{"compound": "rhombohedral Ba3Sc4O9", "space_group": "R-3, no. 148", "method": "r2SCAN", "wavenumber of the lowest-lying optical phonon at the Brillouin zone centre (negative if imaginary) [cm-1]": -58.19, "mean high-frequency relative permittivity": 4.330, "isotropically averaged refractive index n(λ → ∞)": 2.081, "optical anisotropy Δn (ne − no)": 0.059}
{"compound": "tetragonal MnAl (001)/cubic FeCo (110)", "method": "r2SCAN+rVV10", "interface separation energy [J/m^2]": 3.82, "shortest interatomic distance across the interface [Å]": 2.42}
{"compound": "orthorhombic arsenic anhydride (As2O5)", "space_group": "P2_12_12_1, no. 19", "system": "hole transport", "method": "HSE06 + SOC", "remark": "The holes are so heavy that they may hop rather than move in bands, which the calculation assumes", "absolute Seebeck coefficient S(T = 300 K) at doping level N = 1e+18 cm⁻³ [μV K⁻¹]": 752, "absolute Seebeck coefficient S(T = 300 K) at doping level N = 1e+19 cm⁻³ [μV K⁻¹]": 554, "absolute Seebeck coefficient S(T = 300 K) at doping level N = 1e+20 cm⁻³ [μV K⁻¹]": 356, "absolute Seebeck coefficient S(T = 300 K) at doping level N = 1e+21 cm⁻³ [μV K⁻¹]": 161}
{"compound": "tetragonal ordered Mg0.25Cd0.25Zn0.5Te", "space_group": "I-42m, no. 121", "system": "Al_Mg, at the defect's most favorable μ limit", "method": "r2SCAN+rVV10 with HSE06 band edges", "defect formation energy at the valence band maximum (q = +1) [eV]": -1.10, "defect formation energy at the valence band maximum (q = 0) [eV]": 1.11, "defect formation energy at the valence band maximum (q = -1) [eV]": 3.58}
{"compound": "tetragonal Mn2GeSe4", "space_group": "I-4, no. 82", "method": "r2SCAN+rVV10", "in-plane (ab) electron effective mass [m₀]": 0.74, "c-axis electron effective mass [m₀]": 1.5}
{"compound": "orthorhombic SrCaMgPSb", "space_group": "Cmc2_1, no. 36", "method": "OFR2", "hole effective mass (harmonic mean over directions) [m₀]": 0.513}
{"compound": "La2Mg3Ag4", "space_group": "Cmce", "method": "r2SCAN", "lanthanum 5d density of states at the Fermi energy per eV per lanthanum atom": 1.75, "lanthanum 4f density of states at the Fermi energy per eV per lanthanum atom": 0.14, "silver 4d density of states at the Fermi energy per eV per silver atom": 0.050}
{"compound": "hexagonal RhCo3", "space_group": "P-6m2, no. 187", "system": "under uniaxial strain of -1% in the [0001] direction", "method": "r2SCAN+rVV10", "net magnetization [Bohr magnetons per atom]": 1.49}
{"compound": "wolframite-type InNbO4 (010)/orthorhombic Si2N2O (110)", "method": "r2SCAN+rVV10", "interface separation energy [J/m^2]": 2.71, "shortest interatomic distance across the interface [Å]": 1.68, "interfacial dipole shift [eV]": -1.58}
{"compound": "Zr2N", "space_group": "P42/mnm", "system": "(211) surface", "method": "PBEsol", "surface energy σ [J/m^2]": 2.28}
{"compound": "BaNi2Ga3", "space_group": "Cmcm", "method": "r2SCAN", "5p orbital population per Ba atom (occupied states)": 5.9, "centroid of the occupied Ba 5p PDOS (EF = 0) [eV]": -13.63, "3d orbital population per Ni atom (occupied states)": 8.9, "centroid of the occupied Ni 3d PDOS (EF = 0) [eV]": -1.94, "4s orbital population per Ga atom (occupied states)": 1.2, "centroid of the occupied Ga 4s PDOS (EF = 0) [eV]": -6.72}
{"compound": "hexagonal WC", "space_group": "P-6m2", "experimental value": "volume 10.32 Å³/atom (diffraction)", "method": "HSE06", "atomic volume [Å3/atom]": 10.3}
{"compound": "Fe3Cr2Ti(PO4)6", "space_group": "P1", "method": "r2SCAN+U", "n-type DOS effective mass [m₀]": 4.7, "Nc at 300 K [cm⁻³]": 2.5e+20, "gap to the next-higher conduction band in the same spin channel [eV]": 0.06, "E_CBM(opposite spin) − E_CBM [eV]": 0.30, "valence-band hole effective mass [m₀]": 16, "mh* (DOS) [m₀]": 9.2}
{"compound": "BaLa5Sb6", "space_group": "C2/m", "system": "(010) surface, 6.9 Å film", "method": "r2SCAN", "mean density of states in a window of roughly ±0.2 eV centred on EF [states/eV per atom]": 0.714}
{"compound": "Ruddlesden-Popper SrLa2Al2O7", "space_group": "I4/mmm", "system": "Zr on La's site, in the growth that favours it most", "method": "r2SCAN with HSE06 band edges", "remark": "further charges may be stable", "defect formation energy at the valence band maximum (q = +1) [eV]": -2.27}
{"compound": "Pb4CGe3", "space_group": "P-4m2", "system": "-1.5% biaxial strain in the (001) plane", "method": "MACE-MPA-0 (machine-learned potential)", "wavenumber of the lowest-lying optical phonon at the Brillouin zone centre (negative if imaginary) [cm-1]": 32.64}
{"compound": "SrNiIn5", "space_group": "P4/mmm", "method": "r2SCAN", "remark": "metallic, and in good metals electrons carry most of the heat", "Pugh's ductility index (B/G)": 1.91, "longitudinal acoustic velocity [km/s]": 3.55, "transverse sound velocity [km/s]": 1.97, "mean sound speed [km/s]": 2.19, "Debye temperature (ΘD) [K]": 227, "minimum lattice thermal conductivity κ_min [W m⁻¹ K⁻¹]": 0.50}
{"compound": "cubic barium difluoride", "experimental value": "C44 25.7 GPa (single crystal, 298 K)", "method": "HSEsol", "C33 [GPa]": 99.5, "C44 [GPa]": 27.8, "C66 [GPa]": 27.8}
{"compound": "cubic Na8SnSb4", "space_group": "Fd-3m, no. 227", "method": "r2SCAN+rVV10", "elastic modulus c11 [GPa]": 30.5, "elastic modulus c12 [GPa]": 17.2, "elastic modulus c44 [GPa]": 13.8}
{"compound": "monoclinic NbMo4N3", "space_group": "C2/m, no. 12", "method": "PBEsol with the coupling to phonons", "γ [mJ/(mol K²)]": 25.72}
{"compound": "orthorhombic ZnBeS2", "space_group": "Pna2_1, no. 33", "system": "hole transport", "method": "r2SCAN + SOC", "maximum power factor per unit relaxation time (PF/τ) at 300 K [×10¹⁰ W/(m K² s)]": 9.3, "maximum power factor per unit relaxation time (PF/τ) at 600 K [×10¹⁰ W/(m K² s)]": 31, "maximum power factor per unit relaxation time (PF/τ) at 900 K [×10¹⁰ W/(m K² s)]": 54}
{"compound": "monoclinic Nd3Ni2TaO9", "space_group": "P2_1/c, no. 14", "method": "r2SCAN+U", "remark": "4f moments left out", "energy gain of the FM state over the most stable alternative spin configuration [meV per magnetic atom]": -59}
{"compound": "orthorhombic LuPtAl", "space_group": "Pnma, no. 62", "method": "r2SCAN", "lutetium electric field gradient (Vzz) [×10²¹ V/m²]": 12.4, "electric field gradient asymmetry η at the lutetium nucleus": 0.01, "Lu NQCC (absolute value) [MHz]": 1045, "frequency of the uppermost Lu NQR line [MHz]": 224, "aluminum electric field gradient (Vzz) [×10²¹ V/m²]": -1.22, "electric field gradient asymmetry η at the aluminum nucleus": 0.93}
{"compound": "monoclinic NiGa2GeO6", "space_group": "C2/c, no. 15", "system": "temp. 600 K", "method": "r2SCAN+U", "cubic-to-harmonic force ratio in percent at classical thermal displacements": 20, "four-phonon percentage of the total scattering rate of heat-carrying phonons": 6, "tunnelling contribution as a percentage of thermal conductivity": 6}